Computed values

Crystal  Space group  System  observed  Functional  Remark  Result
amorphous germanium-antimony-tellurium-selenium (16 at.% Ge, 7 at.% Sb, 7 at.% Te and 70 at.% Se)  -  -  -  r2SCAN with HSE06's shift  a learned potential made the glass  refractive index at a wavelength of 1550 nm 2.709
Li<sub>2</sub>Pd<sub>4</sub>As  P4/mmm  -  -  r²SCAN  -  formation energy per atom -0.41 eV atom⁻¹
Cl₄F₂Rb₂U  C2/m  -  -  r2SCAN+U  -  E_above_hull 11 meV/atom; ρ 3.95 g/cm³
Sr<sub>4</sub>Zr<sub>3</sub>TiO<sub>12</sub>  P-1  vacant titanium site  -  r2SCAN with HSE06 band edges  -  number of unpaired electrons (q = +4) 0.00; number of unpaired electrons (q = +3) 1; number of unpaired electrons (q = +2) 0.00; number of unpaired electrons (q = 0) 0.00; number of unpaired electrons (q = -4) 0.00
fcc Pt(111)/trigonal BaMg<sub>2</sub>P<sub>2</sub>(0001)  -  -  -  r2SCAN+rVV10  this method failed a lab check: work of separation  work of separation (WoS) 2.30 J m⁻²
Sr<sub>2</sub>MgMoO<sub>6</sub> double perovskite  P2<sub>1</sub>/c  -  -  r²SCAN  -  magnitude of the Mg quadrupole coupling constant 0.447 MHz; highest-frequency Mg NQR line 0.127 MHz; Mo-site V<sub>zz</sub> 0.63 ×10²¹ V/m²; EFG asymmetry parameter η at the Mo site 0.37; magnitude of the Mo quadrupole coupling constant 0.333 MHz; highest-frequency Mo NQR line 0.097 MHz
ZnNiP<sub>2</sub>O<sub>7</sub>  P-1  -  -  r2SCAN+U  -  T<sub>N</sub> 4.3 K; mean-field critical temperature 9.2 K; Weiss temperature -9.2 K; magnon band width 2.4 meV; maximum spin-wave velocity 1.5 km s⁻¹; minimum magnon velocity v<sub>min</sub> 0.39 km s⁻¹
Sr<sub>2</sub>Sc<sub>2</sub>(B<sub>2</sub>O<sub>5</sub>)(BO<sub>3</sub>)<sub>2</sub>  P-1  electron self-trapping  -  r²SCAN  -  energy gain of the trapped state over the delocalized state 1.02 eV; trap level below the conduction band edge 2.25 eV; lattice distortion energy 1.23 eV
C<sub>8</sub>H<sub>8</sub>N<sub>2</sub>O<sub>2</sub>  P-1  -  -  r2SCAN+rVV10  -  C–H nearest-neighbor distance 1.08 Å; O–N nearest-neighbor distance 1.24 Å; NN N–N separation 1.34 Å; NN C–C separation 1.38 Å
SrCa4Te5  I4/mmm  -  -  r2SCAN+rVV10  -  single-axis rms displacement u<sub>rms</sub> (Sr, 298 K) 0.101 Å; single-axis rms displacement u<sub>rms</sub> (Ca, 298 K) 0.111 Å; single-axis rms displacement u<sub>rms</sub> (Te, 298 K) 0.101 Å
YSc3Se6  P21/m  -  -  r²SCAN  -  conduction-band density-of-states effective mass 0.99 m_0; conduction band effective density of states N<sub>c</sub> at 300 K 2.5e+19 per cm³; energy distance from the lowest conduction band to the next 0.33 eV; m<sub>h</sub>* 0.77 m_0; hole density-of-states effective mass 1.4 m_0; valence band effective density of states N<sub>v</sub> at 300 K 4e+19 per cm³
Sr<sub>2</sub>PbO<sub>4</sub>  P2<sub>1</sub>/m  -  Sr2PbO4 (Pbam): formation enthalpy = -1565 kJ/mol (powder, 298.15 K, isoperibol solution calorimetry in 6M HCl)  AM05  -  formation energy per atom -1.94 eV atom⁻¹
RbNaTeI6  P312  -  -  LDA  -  formation energy per atom -1.00 eV atom⁻¹
C20H15Br2NO  P-1  -  -  r2SCAN+rVV10 shifted to the HSE06 gap  -  direct-transition absorption onset at α = 1 × 10⁴ cm⁻¹ 3.23 eV; calculated optical absorption onset relative to E<sub>g</sub> 0.07 eV; direct-transition absorption onset at α = 10 × 10⁴ cm⁻¹ 3.25 eV; absorption coefficient at 589 nm from direct transitions 0.00 per μm; η<sub>max</sub> of an ideal 0.5 μm thick solar cell (direct transitions only) 2.2 %
YLuSc<sub>2</sub>O<sub>6</sub>  P-3m1  -  -  HSE06+BSE  -  refractive index n at 589 nm with electron-hole interaction 2.005
Mg<sub>2</sub>Pt<sub>9</sub>In  P4/mmm  -  -  r²SCAN  -  wavelength of the dip in R(λ) 670 nm; dip reflectivity R<sub>dip</sub> 58 %
HfV4O6  C2  -  -  PBEsol+DMFT at 600 K  -  relative DMFT spectral weight of the magnetic ions at the poorer gap edge (taken as 0 for no gap or a gap set by a wide band) 60 %
Rb2CuPd2S4  Cmcm  -  -  r2SCAN+rVV10  -  volume 23.8 Å³/atom
TlGdS2  P63/mmc  -  -  HSE06  -  calculated bandgap energy 2.13 eV
Ca<sub>3</sub>Pt<sub>8</sub>Sb  R3m  -  -  r²SCAN  -  bulk resistivity times mean free path along the axis where the product is largest 28.2 ×10⁻¹⁶ Ω m²
Y<sub>3</sub>Pd<sub>4</sub>Ge<sub>6</sub>  P2<sub>1</sub>/m  -  -  r²SCAN  -  D(E<sub>F</sub>) 0.34 per eV per atom
Hf<sub>3</sub>PdN  Cmcm  -  -  r²SCAN  -  interband ε<sub>2</sub> at 3 eV 8.7; interband ε<sub>2</sub> at 5 eV 8.7
V<sub>3</sub>CrW<sub>2</sub>  Amm2  -  -  SevenNet-0 (machine-learned potential)  -  formation energy per atom -0.19 eV atom⁻¹
InAl3As2Sb2  R3m  -  -  GGA-PBEsol  -  incompressibility 58 GPa
Y2Rh5AgB2  P4/mbm  -  -  r²SCAN  -  occupation n_4d per Y atom 2.0; centre of gravity of the occupied Y 4d states with respect to the Fermi energy -3.09 eV; occupation n_4d per Rh atom 8.3; centre of gravity of the occupied Rh 4d states with respect to the Fermi energy -2.71 eV; occupation n_4d per Ag atom 9.8; centre of gravity of the occupied Ag 4d states with respect to the Fermi energy -4.53 eV
ScSb<sub>3</sub>Te<sub>6</sub>  R-3m  -  -  r2SCAN+rVV10  -  occupied Te 5s band centre relative to the VBM -10.97 eV; occupation n_5p per Te atom 4.4; occupied Te 5p band centre relative to the VBM -2.46 eV
monoclinic HfO<sub>2</sub>  -  complex of substitutional lanthanum on the hafnium site and substitutional sulfur on the oxygen site  -  HSE06  the host may rearrange around La_Hf–S_O(+7); La_Hf–S_O(+7) may not be converged; the host may rearrange around La_Hf(+1); the host may rearrange around S_O(+6); S_O(+6) may not be converged; a level of La_Hf–S_O may be missing  binding energy E<sub>b</sub> for (La<sub>Hf</sub>-S<sub>O</sub>)[7+] from La<sub>Hf</sub>[+] + S<sub>O</sub>[6+] (> 0 is attractive) 1.10 eV
Ac<sub>2</sub>MgSnO<sub>6</sub>  P2<sub>1</sub>/c  -  -  r²SCAN  -  splitting of the top two valence bands 0.03 eV
Cu<sub>3</sub>Sn<sub>2</sub>Bi  P6<sub>3</sub>/mmc  substitutional antimony on the tin site, 1 in 12  -  LDA  doubtful: it includes the strain energy of another functional's geometry  substitutional energy -0.01 eV
zinc-blende GaN  -  -  -  BEEF-vdW  -  maximum phonon frequency at Γ (simulation cell) 647.2 1/cm
SrCaO<sub>2</sub>  P4/mmm  at 300 K  -  r²SCAN  -  a-axis lattice thermal conductivity of a single 100 nm grain 4.6 W/(m K); single-grain lattice thermal conductivity κ<sub>l</sub> (b axis, 100 nm grain) 4.6 W/(m K); c-axis κ<sub>ph</sub> within one 100 nm crystallite 3.8 W/(m K)
rubidium palladium uranium sulfide Rb₂Pd₃US₆  Fmmm  -  -  r²SCAN  -  shear modulus μ 11.2 GPa; elastic modulus 29.9 GPa; lateral contraction ratio ν 0.33; ρ 5.01 g/cm³; bulk modulus 26.8 GPa; universal anisotropy 1.1